DFT results

crystal & symmetry & theory & result & lab value \\
\hline
NpBaF6 & Fm-3m & r2SCAN meta-GGA & saturation magnetic polarisation Js 0.16 T & - \\
Fe3Sn2 & Pnma & r2SCAN meta-GGA & saturation magnetic polarisation Js 1.08 T; spin polarization at EF -42 % & Fe3Sn2 (monoclinic): saturation moment per atom = 1.29 μB \\
NpPbF6 & Fm-3m & r2SCAN+U & saturation magnetic polarisation Js 0.18 T & - \\
tetragonal bilayer strontium ruthenate & - & r2SCAN meta-GGA & saturation magnetic polarisation Js 0.30 T; spin polarization at EF -84 % & - \\
Pu3Rb4SbTe8 & R-3m & r2SCAN+rVV10 & saturation magnetic polarisation Js 0.29 T & - \\
CuPd4Ni2 & P1 & r2SCAN meta-GGA & saturation magnetic polarisation Js 0.35 T; spin polarization at EF -60 % & - \\
calcium neptunate & C2/m & r2SCAN+U & saturation magnetic polarisation Js 0.15 T & - \\
NbTi5O12 & C2/m & r2SCAN+U & saturation magnetic polarisation Js 0.060 T; spin polarization at EF 94 % & - \\
Au4Pd15Mn & P4/mmm & r2SCAN meta-GGA & saturation magnetic polarisation Js 0.29 T; spin polarization at EF -28 % & - \\
Mn3YGe2 & P63/mmc & r2SCAN meta-GGA & saturation magnetic polarisation Js 0.32 T; spin polarization at EF -32 % & - \\
IrLa2S5 & Pbam & r2SCAN meta-GGA & saturation magnetic polarisation Js 0.041 T; spin polarization at EF -26 % & - \\
Ba3AcIr2O9 & P63/mmc & r2SCAN meta-GGA & saturation magnetic polarisation Js 0.048 T; spin polarization at EF -83 % & - \\
Co2Sc & P63/mmc & r2SCAN meta-GGA & saturation magnetic polarisation Js 0.69 T; spin polarization at EF -47 % & - \\
Ni5CuBr12 & C2/m & r2SCAN+U+rVV10 & saturation magnetic polarisation Js 0.027 T & - \\
Co5Hf4Sc & P4/mmm & r2SCAN meta-GGA & saturation magnetic polarisation Js 0.30 T; spin polarization at EF 64 % & - \\
Na3U2TiS6 & C2/m & r2SCAN meta-GGA & saturation magnetic polarisation Js 0.31 T; spin polarization at EF 100 % & - \\
Ba6AsP2O & P21/c & r2SCAN+rVV10 & saturation magnetic polarisation Js 0.034 T; spin polarization at EF 95 % & - \\
Al2MnCr2Mo & P4mm & r2SCAN meta-GGA & saturation magnetic polarisation Js 0.16 T; spin polarization at EF 61 % & - \\
Fr2RbHgF6 & Fm-3m & r2SCAN meta-GGA & saturation magnetic polarisation Js 0.052 T & - \\
U2CuLi3Se6 & P-1 & r2SCAN meta-GGA & saturation magnetic polarisation Js 0.17 T; spin polarization at EF 100 % & - \\
NiK3Rb3Br8 & R-3m & r2SCAN+U+rVV10 & saturation magnetic polarisation Js 0.041 T & - \\
Ir2NiMg & C2/m & r2SCAN meta-GGA & saturation magnetic polarisation Js 0.22 T; spin polarization at EF -30 % & - \\
MnFe4SiB2 & I4/mcm & r2SCAN meta-GGA & saturation magnetic polarisation Js 1.63 T; spin polarization at EF -18 % & MnFe4SiB2 (alloy, tetragonal Cr5B3 type, I4/mcm): saturation moment per atom = 1.065 μB (5 K, SQUID magnetometry) \\
MgYSr2 & P4mm & r2SCAN meta-GGA & saturation magnetic polarisation Js 0.092 T; spin polarization at EF 47 % & - \\
Ni5CoS8 & F-43m & r2SCAN meta-GGA & saturation magnetic polarisation Js 0.033 T; spin polarization at EF -52 % & - \\
CuRh4Ni & P4/mmm & r2SCAN meta-GGA & saturation magnetic polarisation Js 0.41 T; spin polarization at EF 9 % & - \\
Gd2RuPt & P4/mmm & r2SCAN meta-GGA & saturation magnetic polarisation Js 1.96 T; spin polarization at EF 0.0 % & - \\
MoAg2KCl8 & P-1 & r2SCAN+U+rVV10 & saturation magnetic polarisation Js 0.040 T; spin polarization at EF 63 % & - \\
GaFe2Sc & Pmma & r2SCAN meta-GGA & saturation magnetic polarisation Js 0.80 T; spin polarization at EF -18 % & - \\
Na3Ac3US8 & R-3m & r2SCAN+rVV10 & saturation magnetic polarisation Js 0.056 T & - \\
Ti2Nb & P21/m & r2SCAN meta-GGA & saturation magnetic polarisation Js 0.036 T; spin polarization at EF 2 % & - \\
CoSn2F6·6H2O & P-1 & r2SCAN+U+rVV10 & saturation magnetic polarisation Js 0.12 T & - \\